Crystal, Space group, System, lab value, Functional, Result
Sr2Sn3O8, C2/m, -, -, evGW@r2SCAN, calculated minimum direct band gap 5.456 eV
BeZnSTe, R3m, -0.8% uniaxial strain along [0001], -, DFT (PBEsol), calculated minimum direct band gap 0.926 eV
InGaPAs, Pm, -, -, HSE06 hybrid DFT, calculated minimum direct band gap 1.104 eV
Mg2PN3, Cmc2_1, +2% (100) biaxial strain, -, DFT-LDA, calculated minimum direct band gap 4.266 eV
GaBNP, P3m1, under 2 GPa pressure, -, MN12-SX, calculated minimum direct band gap 1.306 eV
anatase-type zirconium dioxide(110) slab, -, 7.1 Å thick film, "bulk ZrO2 (monoclinic, P21/c): smallest direct gap = 5.3 eV (electron energy loss spectroscopy)", HSE06@PBE, calculated minimum direct band gap 5.193 eV
Ag5Se2Cl, C2/m, +2.4% (001) biaxial strain, -, vdW-DF-C09, calculated minimum direct band gap 1.121 eV
Al3NPAs, P3m1, under 16 GPa pressure, -, r2SCAN0, calculated minimum direct band gap 1.259 eV
In4P3As, P3m1, [0001] axis strained uniaxially by +0.8%, -, HSE06 hybrid DFT, calculated minimum direct band gap 0.982 eV; E(ε) − E(0) 0.608 meV/atom; stress along the uniaxial loading direction (positive for tension) 0.925 GPa
fluorite calcium fluoride, -, shear strain of +3.38% between the [110] and [001] directions, unstrained CaF2 (Fm-3m): smallest direct gap = 12.1 eV (far-UV reflectance), r2SCAN meta-GGA, calculated minimum direct band gap 8.275 eV
HgMg7S6Se2, P3m1, -, -, HSE06 hybrid DFT, calculated minimum direct band gap 2.393 eV; harmonic mean of the directional hole effective masses 0.543 mₑ
Al2Se2S, Cm, on the lattice of Ga2Se2S, -, RS-DDH, calculated minimum direct band gap 3.356 eV
V2MoO8, Cmm2, [001] axis strained uniaxially by -1%, -, r2SCAN meta-GGA, calculated minimum direct band gap 1.679 eV
CO2 (carbon dioxide), Pbcn, -, -, HISS, calculated minimum direct band gap 9.335 eV
BTe3O3F15, P6_3/m, +3% (0001) biaxial strain, -, rev-vdW-DF2, calculated minimum direct band gap 4.409 eV
ZnS (zinc sulphide), P6_3mc, -, "ZnS (zincblende, F-43m): band gap = 3.66 eV (300 K)", HLE17, calculated minimum direct band gap 3.320 eV